formula	symmetry	functional	result	expt.
Sc2Pd3Al9	C2/c	r²SCAN	shear modulus of elasticity 75.1 GPa; Young's modulus of elasticity 186 GPa; Poisson ratio 0.24; theoretical density 4.77 g/cc; hydrostatic bulk modulus 118 GPa; universal anisotropy factor A_U 0.03	-
Cu3NiBa2Si2	P3m1, trigonal	r²SCAN	shear modulus of elasticity 29.1 GPa; Young's modulus of elasticity 76.4 GPa; Poisson ratio 0.31; theoretical density 5.78 g/cc; hydrostatic bulk modulus 66.5 GPa; universal anisotropy factor A_U 3.5	-
niobium disulphide	R3m, rhombohedral	r2SCAN+rVV10	shear modulus of elasticity 27.7 GPa; Young's modulus of elasticity 70.0 GPa; Poisson ratio 0.26; theoretical density 4.43 g/cc; hydrostatic bulk modulus 38.8 GPa; universal anisotropy factor A_U 6.4	NbS2 (3-layer polytype, R3m): bulk modulus 57 GPa (powder X-ray diffraction in a diamond anvil cell to 14 GPa); NbS2 (phase not stated): density 4.4 g/cm³
Pt2Te3	R-3c	r²SCAN	shear modulus of elasticity 26 GPa; Young's modulus of elasticity 72 GPa	-
VTiSi4	Amm2, orthorhombic	r²SCAN	shear modulus of elasticity 105 GPa; Young's modulus of elasticity 254 GPa	-
ZnMg3La2	R-3m, rhombohedral	r²SCAN	shear modulus of elasticity 23.7 GPa; Young's modulus of elasticity 59.6 GPa; Poisson ratio 0.26; theoretical density 4.42 g/cc; hydrostatic bulk modulus 41.0 GPa; universal anisotropy factor A_U 0.10	-
barium chromate	P21/c, monoclinic	r²SCAN	shear modulus of elasticity 22.8 GPa; Young's modulus of elasticity 59.9 GPa; Poisson ratio 0.31; theoretical density 4.32 g/cc; hydrostatic bulk modulus 52.4 GPa; universal anisotropy factor A_U 1.3	BaCrO4 (Pnma): bulk modulus 53 GPa (high-pressure X-ray diffraction in methanol-ethanol); BaCrO4 (phase not stated): density 4.498 g/cm³ (288 K, orthorhombic)
Be2GeSiP4	I-4, tetragonal	r²SCAN	shear modulus of elasticity 73 GPa; Young's modulus of elasticity 175 GPa	-
TiMoN2	R-3m	r²SCAN	shear modulus of elasticity 154 GPa; Young's modulus of elasticity 399 GPa	-
C8H11N3O4	P21, monoclinic	r2SCAN+rVV10	shear modulus of elasticity 8.4 GPa; Young's modulus of elasticity 22.6 GPa; Poisson ratio 0.34; theoretical density 1.61 g/cc; hydrostatic bulk modulus 21.4 GPa; universal anisotropy factor A_U 7.6	-
Rb2TaTe3	P-1	r2SCAN+rVV10	shear modulus of elasticity 6.5 GPa; Young's modulus of elasticity 16.8 GPa; Poisson ratio 0.30; theoretical density 4.91 g/cc; hydrostatic bulk modulus 13.6 GPa; universal anisotropy factor A_U 2.7	-
HfTiMnNiSi2	P21/m	r2SCAN+rVV10	shear modulus of elasticity 106 GPa; Young's modulus of elasticity 261 GPa	-
Ta2NaN3	P-3m1, trigonal	r²SCAN	shear modulus of elasticity 109 GPa; Young's modulus of elasticity 271 GPa	-
Zr2MnCoIr2Al2	P-4m2	r²SCAN	shear modulus of elasticity 71.6 GPa; Young's modulus of elasticity 188 GPa; Poisson ratio 0.31; theoretical density 9.77 g/cc; hydrostatic bulk modulus 169 GPa; universal anisotropy factor A_U 0.91	-
SnSc3O	Pm-3m, cubic	r²SCAN	shear modulus of elasticity 33.0 GPa; Young's modulus of elasticity 89.8 GPa; Poisson ratio 0.36; theoretical density 5.14 g/cc; hydrostatic bulk modulus 108 GPa; universal anisotropy factor A_U 0.72	-
post-perovskite PtCaO3	-	r²SCAN	shear modulus of elasticity 80.5 GPa; Young's modulus of elasticity 209 GPa; Poisson ratio 0.30; theoretical density 8.23 g/cc; hydrostatic bulk modulus 168 GPa; universal anisotropy factor A_U 0.70	-
Cd2AsI	I-42d, tetragonal	r2SCAN+rVV10	shear modulus of elasticity 10 GPa; Young's modulus of elasticity 27 GPa	-
Au4Ag2Sr	I4/mmm, tetragonal	r²SCAN	shear modulus of elasticity 25 GPa; Young's modulus of elasticity 68 GPa	-
InSr11P9	Iba2, orthorhombic	r2SCAN+rVV10	shear modulus of elasticity 30.7 GPa; Young's modulus of elasticity 74.8 GPa; Poisson ratio 0.22; theoretical density 3.96 g/cc; hydrostatic bulk modulus 44.0 GPa; universal anisotropy factor A_U 0.12	-
Nb12Ge3Sb	Fm-3, cubic	r²SCAN	shear modulus of elasticity 67 GPa; Young's modulus of elasticity 178 GPa	-
YV2Al4	I4/mmm	r²SCAN	shear modulus of elasticity 82.6 GPa; Young's modulus of elasticity 195 GPa; Poisson ratio 0.18; theoretical density 4.14 g/cc; hydrostatic bulk modulus 102 GPa; universal anisotropy factor A_U 0.21	-
MgNa2Te2	Cmc21, orthorhombic	r²SCAN	shear modulus of elasticity 12 GPa; Young's modulus of elasticity 30 GPa	-
ZnLa5Si3	P-62m, hexagonal	r²SCAN	shear modulus of elasticity 19.4 GPa; Young's modulus of elasticity 52.0 GPa; Poisson ratio 0.34; theoretical density 5.65 g/cc; hydrostatic bulk modulus 53.2 GPa; universal anisotropy factor A_U 0.36	-
BaMgSn3	I-4m2	r²SCAN	shear modulus of elasticity 5.7 GPa; Young's modulus of elasticity 16.2 GPa; Poisson ratio 0.43; theoretical density 5.47 g/cc; hydrostatic bulk modulus 38.3 GPa; universal anisotropy factor A_U 0.95	-